We ran DFT (r2SCAN) on Zr6ZnO [P-1] and found that its calculated band-gap energy is 0.00 eV.
We ran hybrid DFT (HSE06) on Rb3ZnMn2F9 [P-3m1] and found that its calculated band-gap energy is 5.23 eV.
When AuScTe2 [P21/c] is calculated with hybrid DFT (HSE06), the calculated band-gap energy is 1.13 eV.
We ran hybrid DFT (HSE06) on SrPuCl6 [R-3] and found that its calculated band-gap energy is 2.77 eV.
When HgZn3STe3 [P3m1] (+1.6% biaxial strain parallel to (10-10)) is calculated with PBEsol+U, the calculated band-gap energy is 0.00 eV.
We ran DD-PBE0 on La4N2S3 [C2/c] (+3% [010] uniaxial strain, lateral dimensions fixed) and found that its calculated band-gap energy is 2.79 eV.
When LiAl3SiAs2 [P3m1] is calculated with DD-RSH-CAM with spin-orbit coupling, the calculated band-gap energy is 1.03 eV.
When the (110) surface of RuCoCuAl [F-43m] (6.1 Å film) is calculated with hybrid DFT (HSE06), the calculated band-gap energy is 0.00 eV.
We ran hybrid DFT (HSE06) on TlCaGaO4 [Cmcm] and found that its calculated band-gap energy is 2.21 eV.
We ran hybrid DFT (HSE06) on NaNp2F7 [C2/m] and found that its calculated band-gap energy is 3.36 eV.
When Pt8Zn2Si [C2/m] is calculated with hybrid DFT (HSE06), the calculated band-gap energy is 0.00 eV.
When BeZnTe2 [Pm] is calculated with hybrid DFT (HSE06), the calculated band-gap energy is 2.67 eV.
When Th3PN3 [R-3] is calculated with hybrid DFT (HSE06), the calculated band-gap energy is 1.13 eV.
We ran OFR2 on HfS2 [R-3m] and found that its calculated band-gap energy is 1.03 eV. In the lab, HfS2 (hexagonal) shows a band gap of 2.0 eV (indirect).
We ran hybrid DFT (HSE06) on kesterite-type Cu2ZnGeSe4 and found that its calculated band-gap energy is 1.05 eV. Measurements on it find a band gap of 1.38 eV (powder, diffuse reflectance).
We ran hybrid DFT (HSE06) on MgZnSn2As4 [I-4] and found that its calculated band-gap energy is 0.92 eV.
When Sn2TeBr2 [R-3m] is calculated with r2SCAN+rVV10, the calculated band-gap energy is 1.32 eV.
When Ti3RuZn2(110) surface [P4/mmm] (10.9 Å thick layer) is calculated with hybrid DFT (HSE06), the calculated band-gap energy is 0.00 eV.
When a random alloy of ZnAl1.5Ga0.5O4 [Fd-3m] is calculated with hybrid DFT (HSE06), the calculated band-gap energy is 5.56 eV.
We ran DFT (r2SCAN) on orthorhombic BiVO4 and found that its calculated band-gap energy is 2.79 eV.
When YbIrF6 [Fm-3m] is calculated with hybrid DFT (HSE06), the calculated band-gap energy is 2.63 eV.
We ran DFT (r2SCAN) on D019 Mg3Sn and found that its calculated band-gap energy is 0.00 eV.
We ran hybrid DFT (HSE06) on SrTiPb2O6 [F-43m] and found that its calculated band-gap energy is 3.41 eV.
We ran PBE0@PBE on wolframite-type MgWO4 [P2/c] and found that its calculated band-gap energy is 5.85 eV. When it is measured, the band gap is 4.06 eV (wolframite, monoclinic).